calcium copper oxide CaCu₂O₄ (space group #88), O self-interstitial (Oᵢ)
functional: r²SCAN with HSE06 band edges
(+1/0) donor level above the valence band: 0.74 eV
(+1/0) donor level below the conduction band: 1.52 eV

Sr2IrO3 (space group Immm)
functional: HSE
DOS within ~0.2 eV of E_F: 0.223 states/eV per atom

bismuth copper gallium selenide BiCu₂GaSe₄ (space group #121)
functional: r²SCAN+rVV10
electric field gradient V_zz at Se: -12.2 ×10²¹ V/m²
asymmetry parameter of the electric field gradient at Se: 0.98

Ba₂CuZnFe₂F₁₄ (space group #15)
functional: r²SCAN+U
minimum copper–fluorine bond distance d_min: 1.91 Å
minimum iron–fluorine bond distance d_min: 1.92 Å
minimum zinc–fluorine bond distance d_min: 2.08 Å
minimum barium–fluorine bond distance d_min: 2.64 Å

cadmium zinc sulfide Cd₃ZnS₄ (space group #215), S antisite on the Zn site (S_{Zn})
functional: r²SCAN with HSE06 band edges
(+2/+1) double donor level above the valence band: 0.21 eV
(+2/+1) double donor level below the conduction band: 2.13 eV
(+1/0) donor level above the valence band: 0.85 eV
(+1/0) donor level below the conduction band: 1.48 eV
(0/-1) acceptor level above the valence band: 1.71 eV
(0/-1) acceptor level below the conduction band: 0.62 eV

strontium cobalt manganese oxide Sr₃CoMn₂O₉ (space group #12)
functional: r²SCAN+U
unscreened plasma energy of the conduction electrons: 1.75 eV
lowest bare plasma energy over all polarisations: 1.63 eV
lowest plasmon energy: 0.81 eV
width of the transparency window above the plasmon: 0.36 eV
solar absorptance of an opaque sample: 71 %
luminous transmittance of a 10 nm thick film: 41 %

C₁₄H₁₆BrNO₄ (space group #4)
functional: r²SCAN
r2SCAN band gap without spin-orbit coupling: 2.75 eV

strontium rhodium tantalum oxide Sr₂RhTaO₆ (space group #87)
functional: r²SCAN
energy above the hull (EAH): 0.0 meV atom⁻¹
E_coh: 6.15 eV per atom
volumetric mass density: 7.37 g/cc
ΔE_f with SOC: -2.748 eV per atom

Cr₃C₂(101) on a SrAs(101̄0) substrate
functional: r²SCAN+rVV10
minimum distance across the interface d_min: 2.35 Å
interface dipole (ID): 2.13 eV

cubic potassium manganese fluoride
functional: r²SCAN+D4
aggregate shear modulus: 31.2 GPa
polycrystalline elastic modulus E: 81.7 GPa
Poisson's ratio of a randomly oriented polycrystal: 0.307
single-crystal elastic constant C11: 128 GPa
single-crystal elastic constant C12: 41.8 GPa
single-crystal elastic constant C13: 41.8 GPa
measured: shear modulus = 32.5 GPa (VRH average of elastic constants of Aleksandrov et al.), Poisson's ratio = 0.294 (cubic perovskite, 298 K, Hill average of single-crystal elastic constants, ultrasonic pulse), C11 = 114.6 GPa (perovskite, single crystal, 298 K, Brillouin light scattering), C12 = 39.7 GPa (perovskite, 293 K, sound velocity)

Sr16Ge7VO32 (space group P1)
functional: r²SCANh
average volume per atom: 15 Å³ per atom

yttrium manganese telluride Y₂Mn₂Te₅ (space group #12)
functional: r²SCAN+rVV10
enthalpy of formation: -1.1 eV per atom

magnesium tin oxide MgSn₂O₅ (space group #63)
functional: HSE
enthalpy of formation: -1.9 eV per atom

intermetallic TiW₇ (space group #123), (101) surface plane, TiW-terminated, with 2 W beneath
functional: r²SCAN
work function Φ: 3.7 eV

half-Heusler TiIrAs (space group #216)
functional: r²SCAN
volumetric mass density: 10.18 g/cc
signed distance to the hull of all other phases (positive above): -85 meV atom⁻¹
E_coh: 5.86 eV per atom

Zr₃NiRhAuAl₃ (space group #174)
functional: r²SCAN
n(Au 5d) per atom summed over filled states: 9.5
E_F-referenced center of mass of the occupied Au 5d partial DOS: -5.73 eV
n(Al 3p) per atom summed over filled states: 2.4
E_F-referenced center of mass of the occupied Al 3p partial DOS: -3.07 eV